DFT results

* Li3DySb2 (space group P-3m1), Li self-interstitial (Li_i), at the defect's most favorable μ limit: r2SCAN with HSE06 band edges formation energy ΔE_f with the Fermi level at the center of the bandgap 0.68 eV
* K2TeCl4 (space group I4/mmm): DFT (LDA) elastic stiffness coefficient c13 8.37 GPa, elastic stiffness coefficient c33 25.68 GPa, elastic stiffness coefficient c44 7.75 GPa, Voigt-Reuss-Hill Poisson ratio ν_VRH 0.274, polycrystalline longitudinal elastic wave velocity v_l 3.242 km/s, polycrystalline transverse sound velocity 1.808 km/s
* Mg3Zr4 (space group P63/m), (0001) surface, 7.5 Å film: mBEEF (remark: doubtful: it includes the strain energy of another functional's geometry) specific surface energy 1.26 J/m^2
* Ba2AuInO4 (space group P4/mmm): TASK computed difference between the minimum direct gap and the fundamental gap with the TASK functional 0.28 eV
* Bi6Ti3TeO18 (space group P1), electrons as charge carriers: r2SCAN + SOC largest ratio of power factor to scattering time at room temperature 7.3 ×10¹⁰ W/(m K² s), largest ratio of power factor to scattering time at 600 K 16 ×10¹⁰ W/(m K² s), largest ratio of power factor to scattering time at 900 K 20 ×10¹⁰ W/(m K² s)
* half-Heusler YPtSb: HSEsol computed minimum direct energy gap 1.04 eV [lab value: band gap = 0.16 eV (high-temperature resistivity)]
* a-SnO2, Sn vacancy defect (VSn): DFT-HSE06 (remark: this method failed its lab check; a learned potential made the glass; often metastable) site-to-site standard deviation of the ε(-2/-3) transition level relative to the valence band maximum 0.37 eV, site-to-site standard deviation of the ε(-2/-4) transition level relative to the valence band maximum 0.36 eV
* Zr2ZnIn5 (space group Pbam): DFT-r2SCAN Drude plasma frequency 5.11 eV, rms electron group velocity at E_F 7.79 ×10⁵ m/s, bulk resistivity × electron mean free path 16.0 ×10⁻¹⁶ Ω m², lowest free-carrier plasma energy 4.98 eV, maximum plasma energy ħω_p 5.28 eV, best-axis ρλ 15.6 ×10⁻¹⁶ Ω m²